Calculated properties

r²SCAN+rVV10 predicts that tetragonal LaCu3Sb2 [P4/nmm] has an average volume per atom of 20.3 Å3/atom.

r²SCANh predicts that tetragonal Sr16Ge16O47S [I4/mmm] has an average volume per atom of 11.1 Å3/atom.

r²SCAN+rVV10 gives C8H19N2O2PS2 [P-1] an average volume per atom of 9.4 Å3/atom.

PBEsol predicts that trigonal LaHfPt2Ge2 [P-3m1] has an average volume per atom of 19.5 Å3/atom.

PET-OMat-S (machine-learned potential) predicts that monoclinic Sc2ZrTaN4 [P2/m] (+1.5% [001] uniaxial strain) has an average volume per atom of 11.5 Å3/atom.

When unstrained Fe2P2O7 (P21/c) is measured, the volume is 11.11 Å³/atom (298 K, diffraction). PBEsol predicts that monoclinic Fe2P2O7 [C2/m] (+0.5% [010] uniaxial strain) has an average volume per atom of 10.9 Å3/atom.

r2SCAN gives tetragonal Ta8CuAuGa2 [P422] (SL with (m, n) = (1, 1)) an average volume per atom of 16.9 Å3/atom.

r2SCAN predicts that rhombohedral VPt2Al4 [R-3m] (remark: not the ground state) has an average volume per atom of 15.5 Å3/atom.

r²SCAN+rVV10 gives orthorhombic NaSi3As3 [Cmc21] an average volume per atom of 23.6 Å3/atom.

r²SCAN+rVV10 predicts that Hg4TeSeS2 [I-42m] has an average volume per atom of 28.6 Å3/atom.

PBEsol predicts that AgGa2S3I [Cm] has an average volume per atom of 24.1 Å3/atom.

In the lab, unstrained PbS (Fm-3m) shows a volume of 25.98 Å³/atom (200 K, diffraction). r2SCAN gives galena (PbS) [Fm-3m] (+0.5% uniaxial strain along [110]) an average volume per atom of 26.7 Å3/atom.

PBEsol gives orthorhombic Ga3InNAs3 [Amm2] an average volume per atom of 20.8 Å3/atom.

PBEsol gives tetragonal ScMnRuSi2 [I-4m2] (remark: doubtful: it relaxed to a cell whose proportions differ from the given one's by over 8%) an average volume per atom of 14.9 Å3/atom.

Hartree-Fock predicts that orthorhombic K2InLiTeSe [I212121] (remark: doubtful: it relaxed to a cell whose proportions differ from the given one's by over 8%) has an average volume per atom of 37.9 Å3/atom.

r2SCAN predicts that rhombohedral Ca2HfBiO6 [R3] has an average volume per atom of 14.0 Å3/atom.

r2SCAN predicts that trigonal CaYIO6 [P-31c] has an average volume per atom of 14.0 Å3/atom.

r²SCAN+rVV10 gives monoclinic La3NbS5 [Cm] an average volume per atom of 22.8 Å3/atom.

r2SCAN predicts that rhombohedral ZnIn2SnO6 [R3] has an average volume per atom of 12.1 Å3/atom.

r2SCAN gives monoclinic V2Pd6Au [C2/m] an average volume per atom of 14.9 Å3/atom.

r2SCAN predicts that orthorhombic Rb4Au4Se3S [Imm2] has an average volume per atom of 32.3 Å3/atom.

PBEsol gives tetragonal K2ZnCdF6 [P4/mmm] (SL with (m, n) = (2, 2)) an average volume per atom of 15.2 Å3/atom.

r2SCAN predicts that tetragonal MgZrIr4Zn2 [P4/mmm] has an average volume per atom of 14.8 Å3/atom.

Experimentally, Cs2CoSiO4 (Cmc21) has a volume of 18.46 Å³/atom (diffraction). HSE06 gives orthorhombic Cs2CoSiO4 [Cmc21] an average volume per atom of 18.9 Å3/atom.

When LiCN (Pnma) is measured, the volume is 17.69 Å³/atom (diffraction). r2SCAN predicts that orthorhombic LiCN [Pnma] (remark: doubtful: it relaxed to a cell whose proportions differ from the given one's by over 8%) has an average volume per atom of 16.8 Å3/atom.

r²SCAN+U predicts that orthorhombic Ni2TiSiO6 [Pna21] has an average volume per atom of 10.4 Å3/atom.

r²SCAN+rVV10 predicts that orthorhombic MgRhSi [Pnma] has an average volume per atom of 15.2 Å3/atom.

r2SCAN gives GeBi2S2Te2 [Imm2] (at 6 GPa) an average volume per atom of 26.8 Å3/atom.

MACE-MPA-0 (machine-learned potential) predicts that tetragonal K2CdGeTe4 [I-42m] has an average volume per atom of 35.8 Å3/atom.

r2SCAN gives monoclinic ZrPd8In2 [C2/m] an average volume per atom of 16.2 Å3/atom.

r2SCAN predicts that Rh5Al3 [Cmmm] has an average volume per atom of 13.5 Å3/atom.

PBEsol+D3 gives rhombohedral BaSrTl2I6 [R3] (+1.5% [0001] uniaxial strain) (remark: doubtful: it relaxed to a cell whose proportions differ from the given one's by over 8%) an average volume per atom of 45.2 Å3/atom.